Calculated properties

cubic Co3O4 / DFT (r2SCAN) / spin magnetic moment of Co: 2.35 μ_B [observed: ordered moment 3.02 μB (normal spinel, for Co)]
Hf4InC2P (P-6m2) / DFT (r2SCAN) / volume-normalised absorption cross-section of a small spherical particle in water over 400–700 nm: 15 μm²/μm³ / volume-normalised absorption cross-section of a small spherical particle in water over 700–1350 nm: 5.2 μm²/μm³
BiFeSbO6 (P-3, no. 147) / r²SCAN+U / Fe–O nearest-neighbor distance: 1.95 angstrom / Sb–O nearest-neighbor distance: 1.96 angstrom / Bi–O nearest-neighbor distance: 2.16 angstrom
Au7Al (Fm-3m, no. 225) / r²SCAN+SOC / volume per atom: 17.1 Å^3/atom
Y3TaO7 (Cmcm, no. 63), oxygen-site vacancy (V_{O}), lattice site 16h, frac. coords 0.2 0.38 0.53, in the growth limit where the defect forms most readily / r²SCAN with HSE06 band edges (remark: The perfect crystal gains by a distortion that a defect or a carrier set off in another calculation, so it is probably unstable at 0 K, and these numbers are for the undistorted form) / defect formation energy at the valence band maximum (q = +2): -6.47 eV / defect formation energy at the valence band maximum (q = +1): -2.45 eV / defect formation energy at the valence band maximum (q = 0): 1.36 eV / defect formation energy at the valence band maximum (q = -1): 5.46 eV / defect formation energy at the valence band maximum (q = -2): 9.66 eV
Li2V2F7 (P-1, no. 2) / r²SCAN+U (remark: Some of its fitted couplings may be false, so none of these values can be relied on) / Curie–Weiss θ: 53 K
m-MgB12C2, T = 300 K / DFT (r2SCAN) / phonon frequency below which 50% of the heat is carried: 153 cm^-1 / phonon frequency below which 90% of the heat is carried: 422 cm^-1
InSe2 (C2/m, no. 12) / HSE06+SOC / intrinsic conductivity per unit relaxation time (σ/τ) along the best-conducting principal axis at T = 600 K: 0.0019 ×10¹⁸ per Ω m s / intrinsic conductivity per unit relaxation time (σ/τ) along the best-conducting principal axis at T = 900 K: 0.058 ×10¹⁸ per Ω m s / electrical conductivity divided by relaxation time (undoped, second-best conducting axis, 600 K): 0.0012 ×10¹⁸ per Ω m s / electrical conductivity divided by relaxation time (undoped, second-best conducting axis, 900 K): 0.035 ×10¹⁸ per Ω m s / electrical conductivity divided by relaxation time (undoped, third-best conducting axis, 600 K): 0.00043 ×10¹⁸ per Ω m s / electrical conductivity divided by relaxation time (undoped, third-best conducting axis, 900 K): 0.013 ×10¹⁸ per Ω m s
Sc2HfIr3Ge3 (Amm2, no. 38) / DFT (r2SCAN) / average imaginary part of the interband relative permittivity (800–2500 nm): 18
Ca2LaPaBi4 (P2/m, no. 10) / r²SCAN+SOC / spin-orbit-induced spin splitting in the valence band: 0.00 meV / valence-band spin-splitting strength α_v: 0.00 eV Å / energy separation of the spin-split conduction bands: 0.00 meV / spin-splitting coefficient α_CB: 0.00 eV Å
Si2N2O (010) with a Sb (0001) overlayer / r²SCAN+rVV10 with HSE06 band edges / electron injection barrier: 4.14 eV
YMgGe (Pnma) / DFT (r2SCAN) / Mg–Ge nearest-neighbor distance: 2.74 angstrom / Y–Ge nearest-neighbor distance: 3.02 angstrom